Measurements on Zr3O (R-3c) find a volume of 17.83 Å³/atom (diffraction).
Task: estimate the DFT-r2SCAN result for Zr3O (space group P6322).
Answer: volume 18.0 Å³/atom

Task: estimate the r²SCAN + spin-orbit coupling result for p-type carriers in lithium tantalate (LiTaO3) (space group P213).
Answer: Seebeck coefficient at 600 K (doping 1e+18 per cm³) 859 μV/K, Seebeck coefficient at 600 K (doping 1e+19 per cm³) 661 μV/K, Seebeck coefficient at 600 K (doping 1e+20 per cm³) 462 μV/K and Seebeck coefficient at 600 K (doping 1e+21 per cm³) 264 μV/K

Task: estimate the DFT (LDA) result for Cs2BiOF5 (space group I4mm) (remark: doubtful: it includes the strain energy of another functional's geometry).
Answer: energy of formation -2.36 eV/atom

Q: What does r²SCAN+rVV10 give for C3H5F6FeN4O3P (space group P-1)?
A: The computed band gap is 2.32 eV.

Task: estimate the PET-OMat-S+D3(BJ) (machine-learned potential) result for ordered Mg0.5Hg0.5S0.25Se0.75 (space group P3m1).
Answer: lowest optical phonon at the zone centre (negative if imaginary) 20.48 cm⁻¹

Task: estimate the DFT-r2SCAN result for the SrPtSi (110) surface (space group P213) (Sr termination above SrPtSi).
Answer: outer atoms move out from slab middle (Sr) -0.28 Å

Q: What does DFT-r2SCAN give for CuAl5Se8 (space group F-43m) (temperature: 600 K)?
A: The frequency below which heat is carried in 100 nm grains (50%) is 56 cm-1 and the frequency below which heat is carried in 100 nm grains (90%) is 146 cm-1.

Q: What does DFT-PBEsol give for WNiSi2 (space group Cm)?
A: The volume is 12.8 Å³/atom.

Task: estimate the r²SCAN + spin-orbit coupling result for RbPd2H (space group Fd-3m).
Answer: valence split off energy 0.10 eV, valence spin splitting 0.00 meV, valence spin splitting coefficient α 0.00 eV Å, conduction spin splitting 0.00 meV and conduction spin splitting coefficient α 0.00 eV Å

Task: estimate the DFT-r2SCAN result for Ba2SnB6O6S6 (space group R-3).
Answer: shear modulus 5 GPa and Young's modulus 14 GPa

Task: estimate the DFT-r2SCAN result for Ni6SnTe2 (space group I4mm).
Answer: states at the Fermi level per eV per atom of its element (Ni 3d) 0.59, states at the Fermi level per eV per atom of its element (Sn 5s) 0.026, states at the Fermi level per eV per atom of its element (Sn 5p) 0.27, states at the Fermi level per eV per atom of its element (Te 5s) 0.027 and states at the Fermi level per eV per atom of its element (Te 5p) 0.41

Q: What does DFT-r2SCAN give for Sc4GeSiC (space group Cmcm)?
A: The interband ε2 (3 eV) is 11 and the interband ε2 (5 eV) is 8.1.

Experiment gives TiAl (P4/mmm) a formation enthalpy of -75 kJ/mol, or -0.39 eV/atom.
Q: What does DFT-PBEsol give for titanium aluminide (TiAl) (space group C2/m)?
A: The energy of formation is -0.39 eV/atom.

Task: estimate the r²SCAN with HSE06 band edges result for a niobium vacancy in niobium dioxide (NbO2) (space group P21/c).
Answer: transition level above valence band (+1/-1) 0.93 eV

Q: What does DFT-r2SCAN give for amorphous iron-cobalt-tantalum-boron (63 at.% Fe, 13 at.% Co, 10 at.% Ta and 14 at.% B) (remark: a learned potential made the glass; this method failed its lab check)?
A: The vibrational thermal conductivity at 300 K is 0.76 W/(m K).

Q: What does PBEsol+DMFT give for Ba2LaCoO6 (space group Fm-3m) ((001) biaxial strain, ε = +1%)?
A: The largest lasting moment of a d shell in the paramagnet is 1.958 μB and the largest instantaneous moment of a d shell is 2.318 μB.

Q: What does r²SCAN+rVV10 give for Y5Se5S2 (space group C2/m)?
A: The bulk modulus is 76 GPa.

Task: estimate the DFT-r2SCAN result for Ca5Cu2Ag (space group I4/mcm).
Answer: reflectance (450 nm) 63 %, reflectance (550 nm) 70 %, reflectance (633 nm) 74 % and reflectance (650 nm) 74 %

Task: estimate the r²SCAN shifted to the HSE06 gap + spin-orbit coupling result for KBiP2S7 (space group P21/c).
Answer: refractive index at long wavelengths 2.51, electronic permittivity 6.32, refractive index at 589 nm 2.76, birefringence at long wavelengths 0.132, birefringence at 589 nm 0.209 and onset of direct absorption at 1 per μm 2.66 eV

Task: estimate the G0W0 with the Bethe-Salpeter equation (from r²SCAN) result for wolframite indium tantalate.
Answer: energy of the lowest direct exciton by G0W0 and the Bethe-Salpeter equation 5.25 eV and computed binding energy of the exciton that the optical gap counts 0.66 eV

Task: estimate the DFT-r2SCAN result for potassium cuprate(III) (KCuO2) (space group Cmcm) (remark: without LO-TO splitting).
Answer: top optical phonon 685 cm-1

Q: What does DFT-PBEsol give for the Cu2Sb3 (10-10) surface (space group R-3c) (8.1 Å thick film)?
A: The density of states within about 0.2 eV of the Fermi level is 0.439 states/eV per atom.

Task: estimate the DFT-r2SCAN result for Ba4PdAu2 (space group C2/m).
Answer: computed band gap with spin-orbit coupling 0.00 eV

Q: What does DFT-r2SCAN give for Ca2Pt4Sn3Sb (space group P-4m2)?
A: The mean Bader basin volume (Ca) is 15.1 Å³, the mean Bader basin volume (Pt) is 27.2 Å³, the mean Bader basin volume (Sn) is 21.0 Å³ and the mean Bader basin volume (Sb) is 23.5 Å³.

Q: What does r²SCAN+rVV10 with HSE06 band edges give for Cmcm ZrSi2(021) on Pnnm RuSb2(010) (remark: this method failed a lab check: a barrier's change between two metals on one substrate)?
A: The electron barrier is -0.10 eV and the hole barrier is 0.62 eV.

Task: estimate the r²SCAN+rVV10 result for KZnAs (space group P-6m2) (temperature: 300 K).
Answer: median speed (heat carriers along the best direction) 2.2 km/s and median lifetime (heat carriers along the best direction) 8.9 ps

Task: estimate the DFT-r2SCAN result for the Pt5Ga3 (110) surface (space group Cmmm) (Pt termination above PtGa).
Answer: work function 5.18 eV

Q: What does rVV10 give for Bi6Sb6O6AsS11 (space group Cmm2) (remark: doubtful)?
A: The largest spin moment on one atom is 0.058 μB.

Task: estimate the DFT-r2SCAN result for AgMgSn2Se4 (space group P2/m).
Answer: interband ε2 (0.5 eV) 1.7, interband ε2 (0.75 eV) 6.4, interband ε2 (1 eV) 15, interband ε2 (1.25 eV) 4.7, interband ε2 (1.5 eV) 3.1 and interband ε2 (2 eV) 7.2

Q: What does PET-OMat-S (machine-learned potential) give for ordered Si0.5Sn0.5 (space group F-43m)?
A: The energy of formation is 0.15 eV/atom.

Q: What does DFT-r2SCAN give for MgZr2Co2 (space group Immm)?
A: The plasma frequency is 3.12 eV, the rms Fermi velocity is 3.36 ×10⁵ m/s, the resistivity times mean free path is 18.2 ×10⁻¹⁶ Ω m², the lowest plasma frequency is 2.43 eV, the highest plasma frequency is 3.69 eV and the resistivity times mean free path along best axis is 13.9 ×10⁻¹⁶ Ω m².

Task: estimate the DFT-r2SCAN result for TlNpMoO6 (space group P-31c).
Answer: electron mass (in the ab plane) 2.6 m_e and electron mass (along c) 16 m_e